r2SCAN+rVV10 with HSE06 band edges predicts that hexagonal NbSe2(0001) on a monoclinic Cu2SnS3(010) substrate (remark: this method failed a lab check: a barrier's change between two metals on one substrate) has a ΦBn of 0.0535 eV and a ΦBp of 0.549 eV.
DFT-r2SCAN gives the Ti-Fe-Ir-Ga compound TiFeIrGa in No. 216 a bulk/shear modulus ratio of 1.67, a longitudinal acoustic velocity of 5.62 km s⁻¹, a vt of 3.25 km s⁻¹, a mean sound velocity vm of 3.60 km s⁻¹, a Debye temperature of 453 K and a minimum lattice thermal conductivity of 1.2 W/m-K.
DFT-r2SCAN predicts that BiCoSe in P213 has a bulk modulus of 101 GPa.
In the lab, GeSe (gamma, hexagonal layered, P63mc) shows a highest zone-centre phonon of 269 cm⁻¹ (Raman spectroscopy). r2SCAN+rVV10 predicts that alpha-germanium(II) selenide (remark: without LO-TO splitting) has a highest optical phonon frequency at Γ of 236 cm-1.
DFT-PBEsol predicts that the Ba-La-Al compound BaLa3Al8 in No. 156 has a stiffness matrix element C33 of 87.47 GPa, a stiffness matrix element C44 of 31.47 GPa, a Hill-averaged Poisson ratio of 0.269, a longitudinal sound velocity vl (polycrystalline) of 4.823 km s⁻¹, a polycrystalline shear wave velocity of 2.712 km s⁻¹ and a Debye temperature from elastic wave velocities of 318.2 K.
DFT-PBEsol predicts that the Au-Cu compound Au7Cu in No. 69 (remark: without LO-TO splitting) has a highest optical phonon frequency at Γ of 160 cm-1.
DD-r2SCANH with spin-orbit coupling predicts that lanthanum bismuth oxide (LaBiO3) in No. 161 has a difference between the lowest direct and fundamental band gaps (E_dir − Eg) in DD-r2SCANH of 0.07 eV.
HSE06 + spin-orbit coupling gives negative charge carriers (e⁻) in hafnium titanium palladium arsenide (HfTi2Pd4As4) in No. 6 a S (900 K, doping 1e+18 cm⁻³) of 10 uV/K, a S (900 K, doping 1e+19 cm⁻³) of 10 uV/K, a S (900 K, doping 1e+20 cm⁻³) of 4 uV/K and a S (900 K, doping 1e+21 cm⁻³) of -30 uV/K.
r2SCAN+rVV10 predicts that potassium silver yttrium chloride (K2AgYCl6) in No. 14 has a convex hull distance ΔE_hull of 23 meV/atom, a cohesive energy of 3.89 eV per atom and a D_calc of 3.00 g cm⁻³.
DFT-PBEsol predicts that lithium calcium scandium oxide (Li2Ca6Sc4O11) in No. 166 (wavelength: 555, thickness: 200) has a plasma energy (minimum over polarisation directions) of 0.05 eV, an intermediate principal plasma energy normalized to the largest of 1, a spectral width of the transparent region above the lowest plasmon frequency of 0.00 eV, a reflectance R at λ = 555 nm of 7 %, a −Re(ε)/Im(ε) at a wavelength of 555 nm of 0.00 and a CIE 1976 lightness (L*) of 35.
DFT-r2SCAN gives the Nb-Mo-Ru compound Nb4Mo3Ru in No. 47 a bulk modulus of 231 GPa.
DFT-r2SCAN gives the U-Co-Ga compound U4CoGa12 in No. 229 an electric field gradient Vzz at Co of 0.00 ×10²¹ V/m².
DFT (LDA) gives Al2 C1 S1 in No. 122 (remark: doubtful) an orientationally averaged effective hole mass (harmonic average) of 0.492 mₑ.
rMS-RPBEl gives Mg3GeSe4 in I-42m an average volume per atom of 28.5 Å3/atom.
In the lab, GaS (P63/mmc) shows a refractive index of 2.65 (beta, hexagonal layered, single crystal, at 1000 nm, in the basal plane, 300 K, optical transmission and reflection) and a refractive index of 2.715 (at 633 nm). r2SCAN+rVV10 shifted to the HSE06 gap predicts that beta-gallium monosulfide has a n(E ⊥ c) at 589 nm of 2.63 and an index of refraction along c at a wavelength of 589 nm of 2.60.
DFT-r2SCAN gives Ir1 Sb1 Te1 in No. 198 (at 600 kelvin) a lattice thermal conductivity (kL) of 8.6 W/m-K, an isotopically pure lattice thermal conductivity of 8.7 W/m-K, a κL at 100 nm grain size of 5.6 W/m-K, a lattice thermal diffusivity (D_lat) of 4.7 mm²/s, a volumetric specific heat at constant volume of 1.83 MJ/(m³ K) and an anharmonic linewidth/frequency (heat-capacity-weighted, %) of 0.44.